According to r2SCAN meta-GGA, Zr₂TiAs₂ (space group P4/mbm, tetragonal) has a volume per atom of 18.4 Å³ per atom. According to r2SCAN+U, NiCoCrO4 (space group P4122) has a volume per atom of 10.1 Å³ per atom. According to HSE06 hybrid DFT, cubic perovskite YAlO₃ has a volume per atom of 9.9 Å³ per atom. Measurements on YAlO3 (P63/mmc) find a volume of 12.34 Å³/atom (diffraction). At the DFT (PBEsol) level, WMoIrCo (space group Pmmm) shows a volume per atom of 13.7 Å³ per atom. At the vdW-DF2 level, B19 MoIr (space group Pmma) (-2% biaxial strain in the (001) plane) shows a volume per atom of 15.7 Å³ per atom. Experiment gives unstrained MoIr (Pmma) a volume of 14.64 Å³/atom (diffraction). At the BEEF-vdW level, Zr₃Se₅Te (space group P3m1, trigonal) shows a volume per atom of 28.7 Å³ per atom. At the r2SCAN meta-GGA level, Sr₂LuInTe₄ (space group Cmmm, orthorhombic) (P2/m-ordered, unlike-pair fraction 62%) shows a volume per atom of 35.8 Å³ per atom. At the HSE06 hybrid DFT level, CaY2Ge4O12 (space group P4/nbm) shows a volume per atom of 13.5 Å³ per atom. At the r2SCAN meta-GGA level, BaSr₂Ag₉ (space group R3̄m, rhombohedral) shows a volume per atom of 23.3 Å³ per atom. At the r2SCAN meta-GGA level, Lu(TeO₃)Br (space group Pnma, orthorhombic) shows a volume per atom of 19.6 Å³ per atom. According to r2SCAN meta-GGA, a random alloy of Ca0.754Mg0.246O (space group Fm-3m) has a volume per atom of 12.8 Å³ per atom. According to DFT (PBEsol), Nb2RuB2 (space group P4/mnc) has a volume per atom of 11.7 Å³ per atom. At the r2SCAN+rVV10 level, SrCa₂N (space group R3̄m, rhombohedral) shows a volume per atom of 29.7 Å³ per atom. According to r2SCAN meta-GGA, InGeO₃ (space group C2/c, monoclinic) has a volume per atom of 13.8 Å³ per atom. According to optB88-vdW, SrPtP2 (space group P2/m) has a volume per atom of 21.9 Å³ per atom. According to r2SCAN+U, Sm₆WMo₅O₁₈ (space group P2₁, monoclinic) has a volume per atom of 12.8 Å³ per atom. At the r2SCAN+U level, MnSb₂O₆ (space group P321, trigonal) shows a volume per atom of 11.9 Å³ per atom. Experiment gives it a volume of 11.73 Å³/atom (diffraction). At the DFT (PBEsol) level, Sn₂PbSTe₂ (space group Cm, monoclinic) shows a volume per atom of 29.1 Å³ per atom. At the PET-MAD-S 1.6 (machine-learned potential) level, Na₂CdGeS₄ (space group Pmn2₁, orthorhombic) shows a volume per atom of 25.2 Å³ per atom. According to r2SCAN+rVV10, La₂SbTe (space group R3̄m, rhombohedral) has a volume per atom of 34.3 Å³ per atom. According to optB88-vdW, Mn2O3 (space group Pbca) has a volume per atom of 10.6 Å³ per atom. Measurements on Mn2O3 (Pbca) find a volume of 10.44 Å³/atom (diffraction). At the r2SCAN+rVV10 level, Ca6SiBi2 (space group P-62m) shows a volume per atom of 30.7 Å³ per atom. According to r2SCAN meta-GGA, VAu₂ (space group Immm, orthorhombic) has a volume per atom of 16.7 Å³ per atom. Measurements on VAu2 (Cmcm) find a volume of 15.93 Å³/atom (diffraction). According to r2SCAN meta-GGA, Sr₃MgPd (space group Cm, monoclinic) has a volume per atom of 38.8 Å³ per atom. At the DFT (PBEsol) level, SbTe (space group I4/mmm) shows a volume per atom of 30.5 Å³ per atom. According to r2SCAN meta-GGA, KGaC2O6 (space group R-3) has a volume per atom of 11.9 Å³ per atom. At the mBEEF level, La4In2O (space group I4/mmm) shows a volume per atom of 29.8 Å³ per atom. At the r2SCAN+SOC level, Cu₉Cd₂Ge (space group P4/mmm, tetragonal) shows a volume per atom of 13.1 Å³ per atom. According to PET-OMAD-S (machine-learned potential), YLu₃Zr₂P₆ (space group Amm2, orthorhombic) (-1.5% (010) biaxial strain) has a volume per atom of 19.0 Å³ per atom. At the N12 level, YLuGe₂ (space group Pmma, orthorhombic) ((1,1) superlattice) shows a volume per atom of 21.0 Å³ per atom. According to PET-OMAD-S (machine-learned potential), Cd₆STe₅ (space group C222, orthorhombic) has a volume per atom of 32.5 Å³ per atom. At the r2SCAN meta-GGA level, PbHgTe₂ (space group C2/m, monoclinic) (ordered R3̄m structure) shows a volume per atom of 31.6 Å³ per atom.